DFT results

According to r²SCAN, Ni14IrPt (Amm2) has a site moments (Ir) of 0.53 μB and a site moments (Pt) of 0.27 μB.
When MnCoNiAl (alloy, Pm-3m) is measured, the ordered moment is 3.13 μB (for Mn, 6 K, neutron powder diffraction) and the ordered moment is 1.08 μB (for Co, 6 K, neutron powder diffraction). At the r²SCAN level, MnCoNiAl (F-43m) shows a site moments (Mn) of 3.34 μB, a site moments (Co) of 1.33 μB, a site moments (Ni) of 0.63 μB and a site moments (Al) of -0.09 μB.
At the r²SCAN level, Sr3MgIrO6 (R-3c) shows a site moments (Ir) of 0.47 μB.
According to r2SCAN+U+rVV10, MgCr2F12 (P-1) has a site moments (Cr) of 0.84 μB.
At the r²SCAN level, Np3AmO8 (R-3m) shows a site moments (Am) of 5.16 μB.
According to r2SCAN+U, CsCuInP6O18 (P-1) has a site moments (Cu) of 0.79 μB.
At the r²SCAN level, ThFe5P3 (Pnma) shows a site moments (Th) of -0.14 μB.
At the r2SCAN+rVV10 level, PaBr3 (P-1) shows a site moments (Pa) of 1.43 μB.
According to r²SCAN, Zr2Fe3Si (P6_3/mmc) has a site moments (Zr) of -0.59 μB and a site moments (Fe) of 2.23 μB.
At the r²SCAN level, Co2Al (Cmmm) shows a site moments (Al) of -0.06 μB.
At the r²SCAN level, EuGdRuH6 (F-43m) shows a site moments (Eu) of 6.71 μB, a site moments (Gd) of 7.11 μB and a site moments (Ru) of 0.07 μB.
According to r2SCAN+U, Pb2Cu(BO3)2 (P2_1/c) has a site moments (Cu) of 0.70 μB.
According to r²SCAN, K4PuO5 (P-1) has a site moments (Pu) of 2.03 μB.
At the r²SCAN level, MnCu4Au5 (P4/mmm) shows a site moments (Mn) of 4.18 μB.
At the r²SCAN level, Rb3ZnF6 (I4/m) shows a site moments (Zn) of 0.30 μB.
According to r²SCAN, Ba6SrIr (C2/c) has a site moments (Ir) of 0.07 μB.
According to r²SCAN, Ce3Pt4 (R-3) has a site moments (Ce) of 0.86 μB.
According to r2SCAN+U, KNiP3O9 (R3) has a site moments (Ni) of 1.75 μB.
At the r²SCAN level, Th2CmO6 (P-3m1) shows a site moments (Cm) of 5.93 μB.
Measurements on CrF3 (R-3c) find an ordered moment of 3 μB (for Cr, 4.2 K). According to r2SCAN+U+rVV10, CrF3 (chromium(III) fluoride) (R-3) has a site moments (Cr) of 2.42 μB.
At the r2SCAN+U level, YBi2MnO6 (P1) shows a site moments (Mn) of 3.34 μB.
According to r²SCAN, Sc5CoRu4 (P4/mmm) has a site moments (Co) of 1.21 μB.
According to r2SCAN+U+rVV10, Cs2MnAuBr6 (I4/mmm) has a site moments (Mn) of 4.32 μB and a site moments (Au) of -0.30 μB.
At the r²SCAN level, Ta3Co20B6 (Fm-3m) shows a site moments (B) of -0.08 μB.